Q: What does PBEsol+DMFT at 600 K with a fixed double counting, paramagnetic give for orthorhombic iron tetraboride (double counting: fixed, kelvin: 600)?
A: The energy gap from paramagnetic DMFT is 0.0 eV, the effective mass enhancement from dynamical mean-field theory is 1.2, the DMFT Sommerfeld coefficient per mole of formula units is 5.0 mJ/(mol K²), the maximum persistent local magnetic moment along one axis in the paramagnetic state (DMFT) is 0.2 μB and the largest instantaneous local magnetic moment along one axis from DMFT is 1.60 μB.
When FeB4 (Pnnm) is measured, the band gap is 0 eV (a metal, no gap) and the Sommerfeld coefficient is 10.2 mJ/(mol K²) (from the specific heat).

Q: What does PBEsol, harmonic, at constant volume give for the strontium rhodium germanide SrRh$_2$Ge$_2$ (I4/mmm) (element: Ge)?
A: The constant-volume heat capacity at 298 K (PBEsol, harmonic approximation) is 117.5 J/(mol K).

Task: estimate the DFT (PBEsol) result for the Ta-Ga compound TaGa$_2$ (P6/mmm).
Answer: lowest optical phonon frequency at Γ (imaginary shown as negative) 84.48 1/cm, average linear thermal expansion coefficient at 300 K 12.39 ×10⁻⁶ K⁻¹, linear thermal expansion coefficient perpendicular to the c axis at 300 K 10.15 ×10⁻⁶ K⁻¹, linear expansion coefficient α$_{∥c}$ at 300 K 16.88 ×10⁻⁶ K⁻¹, Grüneisen constant γ at 300 K 2.131 and C$_p$ at 300 K 74.52 J/(mol K)

Q: What does r²SCAN, quasi-harmonic to first order, at constant pressure, with the electrons' part, if any give for B$_2$DyNa$_3$O$_6$ (P2$_1$2$_1$2$_1$)?
A: The r2SCAN isobaric heat capacity at 300 K is 214 J/(mol K).

Task: estimate the DFT (PBEsol) result for hexagonal titanium diboride (TiB2).
Answer: average linear thermal expansion coefficient at 300 K 4.628 ×10⁻⁶ K⁻¹, Grüneisen constant γ at 300 K 1.274, C$_p$ at 300 K 43.65 J/(mol K) and S at 298.15 K 26.913 J/(mol K)
In experiments on it, the linear thermal expansion coefficient is 7.8 10⁻⁶/K (mean coefficient), the heat capacity is 10.58 cal/(mol K) (298 K) and the standard entropy is 6.808 cal/(mol K) (298 K).

Q: What does DFT-LDA give for rock-salt NaF (Fm-3m)?
A: The average linear thermal expansion coefficient at 300 K is 26.40 ×10⁻⁶ K⁻¹, the Grüneisen constant γ at 300 K is 1.531, the C$_p$ at 300 K is 46.00 J/(mol K) and the S at 298.15 K is 47.68 J/(mol K).
As measured, NaF (Fm-3m) has a linear thermal expansion coefficient of 36 10⁻⁶/K (NaCl type), a Grüneisen parameter of 1.51 (298 K), a heat capacity of 47.19 J/(mol K) (cubic, single crystal) and a standard entropy of 51 J/(mol K) (cubic, 298 K).

Task: estimate the DFT (PBEsol) result for Ca$_2$IP (R$\bar{3}$m).
Answer: lowest optical phonon frequency at Γ (imaginary shown as negative) 70.63 1/cm, average linear thermal expansion coefficient at 300 K 18.27 ×10⁻⁶ K⁻¹, linear thermal expansion coefficient perpendicular to the c axis at 300 K 15.76 ×10⁻⁶ K⁻¹, linear expansion coefficient α$_{∥c}$ at 300 K 23.29 ×10⁻⁶ K⁻¹, Grüneisen constant γ at 300 K 1.461 and C$_p$ at 300 K 96.48 J/(mol K)

Q: What does DFT (PBEsol) give for zinc-blende boron phosphide (BP) (F$\bar{4}$3m) (at 5 GPa)?
A: The average linear thermal expansion coefficient at 300 K is 2.401 ×10⁻⁶ K⁻¹, the Grüneisen constant γ at 300 K is 0.640, the C$_p$ at 300 K is 28.66 J/(mol K) and the S at 298.15 K is 19.430 J/(mol K).
Measurements on BP (F-43m) at ambient pressure find a heat capacity of 29.6 J/(mol K) (300 K). Measurements on BP (cubic, F-43m) at ambient pressure find a standard entropy of 6.4 cal/(mol K) (298 K). Measurements on BP (zincblende, F-43m) at ambient pressure find a linear thermal expansion coefficient of 3.65 10⁻⁶/K.

Q: What does PET-OMAD-S (machine-learned potential) give for calcite-type zinc carbonate (ZnCO3)?
A: The average linear thermal expansion coefficient at 300 K is 9.792 ×10⁻⁶ K⁻¹, the Grüneisen constant γ at 300 K is 1.282, the C$_p$ at 300 K is 80.00 J/(mol K) and the S at 298.15 K is 81.50 J/(mol K).
As measured, it has a linear thermal expansion coefficient of 9.07 10⁻⁶/K (calcite type, in the basal plane, 298 K), a heat capacity of 80.17 J/(mol K) (298 K) and a standard entropy of 82.4 J/(mol K) (smithsonite, 298 K).

Q: What does DFT (PBEsol) give for Cs$_2$FH (P4/mmm)?
A: The average linear thermal expansion coefficient at 300 K is 42.84 ×10⁻⁶ K⁻¹, the Grüneisen constant γ at 300 K is 1.680, the C$_p$ at 300 K is 92.52 J/(mol K) and the S at 298.15 K is 166.32 J/(mol K).

Task: estimate the DFT (PBEsol) result for rhombohedral aluminum carbide (Al4C3).
Answer: S at 298.15 K 88.76 J/(mol K)
As measured, it has a standard entropy of 89 J/(mol K) (trigonal, 298.15 K).

Q: What does PBEsol, quasi-harmonic to first order, at constant pressure give for the Mg-In compound MgIn (P4/mmm)?
A: The PBEsol specific heat at constant pressure at 300 K is 51.0 J/(mol K).